Simulation summary

r2SCAN+U predicts that Ba$_2$MnO$_4$ (I4/mmm) has a volume of 14.6 Å³ per atom. DFT-r2SCAN gives Sc$_2$BiSbO$_8$ (Cmmm) an elastic Debye temperature of 545.6 K. r2SCAN+rVV10 gives amorphous In$_{14}$Te$_{86}$ (at.%) (remark: a learned potential made the glass; its conductivities tend to be high) a Cahill-Pohl minimum thermal conductivity at 300 K of 0.23 W/(m K), a Cahill-Pohl minimum thermal conductivity at high temperature of 0.23 W/(m K), a longitudinal speed of sound of 2.21 km/s and a transverse speed of sound of 1.15 km/s. DFT-HSE06 predicts that SrCaVF$_6$(10-10) (P-31c) (top layer VF$_2$ (out of CaVF$_2$), then 2 F, Ca (out of CaVF$_2$) and 2 F, from the bulk band edges) has a surface electron affinity of 0.56 eV. r2SCAN+rVV10 gives C9H15N3O (P-1) a calculated least direct gap of 3.94 eV. DFT-r2SCAN predicts that Mn$_2$Au$_3$Al (Cmmm) has an electrons per atom (filled shells, Mn 3d) of 5.5, a band centre from the Fermi level (filled shells, Mn 3d) of -3.59 eV, an electrons per atom (filled shells, Au 5d) of 9.7, a band centre from the Fermi level (filled shells, Au 5d) of -5.49 eV, an electrons per atom (filled shells, Al 3p) of 2.6 and a band centre from the Fermi level (filled shells, Al 3p) of -4.61 eV. r2SCAN+rVV10 predicts that trigonal MgBe$_2$N$_2$(0001)/hexagonal ZnO(11-20) has a work of separation of 1.72 J/m², a shortest distance across of 1.65 Å and an interface dipole of -0.43 eV. optB86b-vdW gives monoclinic cupric fluoride a lattice constant a of 3.350 Å, a lattice constant b of 4.573 Å, a lattice constant c of 5.339 Å and a cell angle β of 120.38 degrees. In experiments on it, a = 3.302, b = 4.56, c = 5.352 Å (295 K, powder X-ray diffraction, on the paper's own axes).